orthorhombic lithium tantalate(010) surface [Cmcm], thickness t = 3.8 Å; DFT (LDA); work function: 5.71 eV
hexagonal Ca2Sr3Sb3 [P6_3/mcm]; r2SCAN+rVV10; electrons outside the atoms per formula unit: 0.35
rhombohedral ScAgLi2Br6 [R3]; r2SCAN+rVV10; mean electron mass: 2.30 m_e
trigonal MoVNb4 [P-3m1]; MACE-MPA-0 (machine-learned potential); bulk modulus: 185 GPa
cubic GaPtCu2 [F-43m]; DFT (r2SCAN); nearest neighbours (Cu–Cu): 2.58 Å; nearest neighbours (Cu–Ga): 2.58 Å; nearest neighbours (Cu–Pt): 2.58 Å
orthorhombic FeYGeSi [Cmcm]; DFT (r2SCAN); largest atomic moment: 2.77 μB; magnetisation: 0.00 T; size of the spin polarisation at Fermi level: 0.00 %; lead of parallel spins over the best other order: -6 meV per magnetic atom
triclinic Ti7LiCs3O16 [P1], Ce-on-Li substitution, at the allowed chemical potentials that minimize its formation energy; r2SCAN with HSE06 band edges (remark: further charges may be stable); formation energy with Fermi level in mid gap: -2.72 eV
orthorhombic Zn2PdCa [Pnma]; DFT (r2SCAN); reflectance (450 nm): 55 %; reflectance (550 nm): 60 %; reflectance (633 nm): 65 %; reflectance (650 nm): 66 %
trigonal Al3PAs2 [P3m1], uniaxial strain ε = +1% along [1-100]; GFN1-xTB (tight binding); volume: 21.6 Å³/atom
tetragonal MoSnInO6 [P4_2nm]; r2SCAN+U; distance to the next valence band of its spin: 0.61 eV
melt-quenched amorphous Hf0.3333O0.6667, Al-on-Hf substitution, ⟨…⟩ over sites; DFT (r2SCAN) (remark: the same calculation in HSE06 failed its lab check; a learned potential made the glass); transition level above valence band (0/-1): 0.41 eV
tetragonal InAu2Y [I4/mmm]; DFT (r2SCAN); volume: 21.0 Å³/atom; vs observed: InAu2Y (Fm-3m): volume = 20.58 Å³/atom (diffraction)
monoclinic Sr3Si2As4 [C2/c], Ge-on-As substitution, Wyck. 8f, x/a = 0.25, y/b = 0.2, z/c = 0.28; r2SCAN+rVV10 with HSE06 band edges (remark: further charges may be stable); unpaired electrons (charge 0): 1; unpaired electrons (charge -1): 0.00
tetragonal Al2CoMn [P4/mmm]; PBEsol+DMFT; largest lasting moment of a d shell in the paramagnet: 1.471 μB; largest instantaneous moment of a d shell: 2.296 μB; mass enhancement of the quasiparticles: 2.680
rhombohedral CuNi3Ca2 [R-3m]; DFT (r2SCAN); width of hyperbolic range: 0.00 eV; mean interband ε2 from 800 to 2500 nm: 41
triclinic UBa2Na2O2S4 [P-1], N-on-S substitution, 2i Wyckoff site with reduced coordinates (0.1, 0.2, 0.62); r2SCAN with HSE06 band edges; zero phonon line (electron capture at charge 0): 1.70 eV; relaxation energy (electron capture at charge 0): 0.59 eV; mean phonon energy (electron capture at charge 0): 41 meV; emission peak if radiative (electron capture at charge 0): 1.11 eV